In the gas phase, hydrogen has an electron affinity of 0.75 eV as a free atom.

In the gas phase, dysprosium has an electron affinity of 0.015 eV as a free atom.

Mercury has no positive electron affinity: its atomic anion is unbound.

The electron affinity of iodine is 3.06 eV.

What is the electron affinity of indium? It is 0.38 eV.

What is the electron affinity of ytterbium? It is zero or negative, since the atom doesn't bind an extra electron.